CdEr2S4 (spinel, Fd-3m, 56 atoms per cell) by measurement -> unit cell volume 1404 Å³
H2O (I41/amd, 24 atoms per cell, diffraction) by measurement -> unit cell volume 148.9 Å³
CsH (Fm-3m, 8 atoms per cell, powder, 300 K) by measurement -> unit cell volume 260.9 Å³
ZnSb2O4 (schafarzikite type, P42/mbc, Z = 4) by measurement -> unit cell volume 432 Å³
UCo2 (C15, Fd-3m, 24 atoms per cell, X-ray diffraction) by measurement -> unit cell volume 341.9 Å³
Fe4P3H4NO12 (Pnnm, Z = 4, 294 K, diffraction) by measurement -> unit cell volume 1026 Å³
CCl3 (Pnma, Z = 8, 305 K, diffraction) by measurement -> unit cell volume 754.2 Å³
Te2Rh (Pa-3, Z = 4, diffraction) by measurement -> unit cell volume 267.2 Å³
ZnV2O4 (spinel, Fd-3m, 56 atoms per cell) by measurement -> unit cell volume 595.7 Å³
Zn2GaCuS4 (I-42m, 16 atoms per cell, 299 K, diffraction) by measurement -> unit cell volume 304.5 Å³
Se (trigonal A8, P3121, 3 atoms per cell, 298 K) by measurement -> unit cell volume 81.79 Å³
SrVHO2 (P4/mmm, 5 atoms per cell, powder) by measurement -> unit cell volume 56.73 Å³
RbTbS2 (α-NaFeO2 type, R-3m, hexagonal axes, 12 atoms per cell, X-ray diffraction) by measurement -> unit cell volume 327.1 Å³
Ca2FeO3Cl (P4/nmm, Z = 2) by measurement -> unit cell volume 201.5 Å³
Re (P63/mmc, 2 atoms per cell, 298 K, X-ray diffraction) by measurement -> unit cell volume 29.42 Å³
FePd (L1_0, P4/mmm, Z = 1, small primitive tetragonal cell) by measurement -> unit cell volume 27.8 Å³